| Crystal | Symmetry | System | experiment | Functional | Remark | Result |
|---|---|---|---|---|---|---|
| CdGa4P4Se | R3m | - | - | DFT (PBEsol) | - | lowest optical phonon frequency at Γ (imaginary shown as negative) 35.38 cm-1 |
| trigonal In<sub>6</sub>P<sub>3</sub>AsSb<sub>2</sub> | #156 | -1% uniaxial strain along [1-100] | - | DFT (PBEsol) | - | lowest optical phonon frequency at Γ (imaginary shown as negative) 24.26 cm-1 |
| 2H-tantalum diselenide | - | +1.12% shear strain between [1-100] and [0001] | - | r2SCAN+D3(BJ) | - | lowest optical phonon frequency at Γ (imaginary shown as negative) 17.55 cm-1 |
| hexagonal Ti<sub>6</sub>SeO<sub>5</sub> | #189 | +2% biaxial strain in the (10-10) plane, other dimensions held | - | r2SCAN meta-GGA | - | lowest optical phonon frequency at Γ (imaginary shown as negative) 141.7 cm-1 |
| A7 antimony | - | +3.38% shear strain between [1-100] and [0001] | - | r2SCAN meta-GGA | - | lowest optical phonon frequency at Γ (imaginary shown as negative) 109.5 cm-1 |
| trigonal SnGeSi<sub>4</sub> | #156 | +1.6% uniaxial strain along [0001] | - | GFN1-xTB (tight binding) | - | lowest optical phonon frequency at Γ (imaginary shown as negative) 29.63 cm-1 |
| cubic Lu<sub>4</sub>Pd<sub>3</sub>PtBi<sub>4</sub> | #215 | - | - | PET-OMat-S (machine-learned potential) | - | lowest optical phonon frequency at Γ (imaginary shown as negative) 71.57 cm-1 |
| wurtzite BP | P63mc | - | BP (F-43m): thermal conductivity = 540 W/(m K), thermal conductivity = 350 W/(m K) (300 K) | DFT (PBEsol) | - | lowest optical phonon frequency at Γ (imaginary shown as negative) 209.6 cm-1; direction-averaged lattice contribution to the thermal conductivity at 300 K 447.8 W/m·K; phonon thermal conductivity perpendicular to the c-axis at 300 K 478.3 W/m·K; c-axis phonon thermal conductivity κ<sub>ph</sub> at T = 300 K 386.9 W/m·K; average κ<sub>L</sub> at 300 K (isotopically pure) 489.6 W/m·K |
| cubic PtSi<sub>2</sub> | #225 | - | - | optB86b-vdW | - | lowest optical phonon frequency at Γ (imaginary shown as negative) 246.9 cm-1 |
| tetragonal Hg<sub>2</sub>ZnSe<sub>2</sub>Te | #119 | - | - | Stillinger-Weber (force field) | - | lowest optical phonon frequency at Γ (imaginary shown as negative) 47.40 cm-1 |
| HfZrN2O | I4mm | - | - | PET-OMat-S+D3(BJ) (machine-learned potential) | - | lowest optical phonon frequency at Γ (imaginary shown as negative) 157.3 cm-1; direction-averaged lattice contribution to the thermal conductivity at 300 K 11.73 W/m·K; phonon thermal conductivity perpendicular to the c-axis at 300 K 14.12 W/m·K; c-axis phonon thermal conductivity κ<sub>ph</sub> at T = 300 K 6.964 W/m·K; average κ<sub>L</sub> at 300 K (isotopically pure) 11.79 W/m·K |
| rhombohedral ZrTi<sub>2</sub>Se<sub>6</sub> | #148 | - | - | GFN1-xTB (tight binding) | doubtful: it relaxed to a cell whose proportions differ from the given one's by over 8% | lowest optical phonon frequency at Γ (imaginary shown as negative) 80.17 cm-1 |
| monoclinic PdPbS<sub>4</sub> | #12 | - | - | DFT-LDA | - | lowest optical phonon frequency at Γ (imaginary shown as negative) 77.80 cm-1 |
| Cu5Si | P-62m | - | - | DFT (PBEsol) | - | lowest optical phonon frequency at Γ (imaginary shown as negative) 124.6 cm-1 |
| rhombohedral cesium trifluoride | #166 | - | - | PET-MAD-S 1.6 (machine-learned potential) | - | lowest optical phonon frequency at Γ (imaginary shown as negative) 100.2 cm-1 |
| cubic TaCu<sub>3</sub> | #225 | - | - | DFT (PBEsol) | - | lowest optical phonon frequency at Γ (imaginary shown as negative) 158.6 cm-1 |
| tetragonal lithium peroxide | #136 | +1.6% uniaxial strain along [100] | - | PET-OMat-S (machine-learned potential) | - | lowest optical phonon frequency at Γ (imaginary shown as negative) 158.9 cm-1 |
| tetragonal Ba<sub>2</sub>InO<sub>3</sub>F | #129 | - | - | r2SCAN meta-GGA | - | lowest optical phonon frequency at Γ (imaginary shown as negative) 41.64 cm-1 |
| orthorhombic iron monoaluminide | #74 | +1% biaxial strain in the (001) plane | - | DFT (PBEsol) | - | lowest optical phonon frequency at Γ (imaginary shown as negative) 169.2 cm-1 |
| tetragonal Sc<sub>2</sub>TiIn | #123 | - | - | PET-OMat-S (machine-learned potential) | - | lowest optical phonon frequency at Γ (imaginary shown as negative) 121.5 cm-1 |
| triclinic Pb<sub>2</sub>Hg<sub>4</sub>Se<sub>3</sub>S<sub>3</sub> | #1 | - | - | DFT (PBEsol) | - | lowest optical phonon frequency at Γ (imaginary shown as negative) 16.69 cm-1; ⟨ε<sub>∞</sub>⟩ 9.917; n<sub>∞</sub> (orientational average) 3.149 |
| hexagonal CaCdPH | #186 | - | - | r2SCAN meta-GGA | - | lowest optical phonon frequency at Γ (imaginary shown as negative) 68.44 cm-1; ⟨ε<sub>∞</sub>⟩ 7.553; n<sub>∞</sub> (orientational average) 2.748 |
| ScO2 | P-1 | +3% uniaxial strain along [001] | - | r2SCAN meta-GGA | - | lowest optical phonon frequency at Γ (imaginary shown as negative) 70.88 cm-1 |
| trigonal ZrNb<sub>2</sub>WS<sub>8</sub> | #156 | - | - | r2SCAN+D3(BJ) | - | lowest optical phonon frequency at Γ (imaginary shown as negative) 15.20 cm-1 |
| trigonal Ti<sub>2</sub>W<sub>3</sub>S<sub>4</sub>Se<sub>6</sub> | #156 | - | - | rVV10 | - | lowest optical phonon frequency at Γ (imaginary shown as negative) 13.17 cm-1 |
| tetragonal Ca<sub>3</sub>Ga | #123 | - | - | HSE06 hybrid DFT | - | lowest optical phonon frequency at Γ (imaginary shown as negative) 88.15 cm-1 |
| orthorhombic FeNi<sub>4</sub> | #71 | +1.5% biaxial strain in the (100) plane | - | PET-OMat-S (machine-learned potential) | - | lowest optical phonon frequency at Γ (imaginary shown as negative) 113.3 cm-1 |
| Mg3ZnSe4 | R-3m | - | - | DFT (PBEsol) | - | lowest optical phonon frequency at Γ (imaginary shown as negative) 51.69 cm-1 |
| MoSi2-type Ti<sub>2</sub>Pd | - | - | - | PET-OMat-S (machine-learned potential) | - | lowest optical phonon frequency at Γ (imaginary shown as negative) 149.7 cm-1 |
| hexagonal Ba<sub>3</sub>Mg<sub>3</sub>In<sub>2</sub>Ga | #189 | - | - | PET-OMAD-S (machine-learned potential) | - | lowest optical phonon frequency at Γ (imaginary shown as negative) 39.68 cm-1 |
| rhombohedral HgGa<sub>4</sub>Sb<sub>4</sub>S | #160 | - | - | r2SCAN meta-GGA | - | lowest optical phonon frequency at Γ (imaginary shown as negative) 22.04 cm-1 |
| α-platinum dioxide | #186 | +2% biaxial strain in the (0001) plane | - | r2SCAN+D3(BJ) | - | lowest optical phonon frequency at Γ (imaginary shown as negative) 34.91 cm-1; direction-averaged lattice contribution to the thermal conductivity at 300 K 243.7 W/m·K; phonon thermal conductivity perpendicular to the c-axis at 300 K 363.1 W/m·K; c-axis phonon thermal conductivity κ<sub>ph</sub> at T = 300 K 4.708 W/m·K; average κ<sub>L</sub> at 300 K (isotopically pure) 261.3 W/m·K |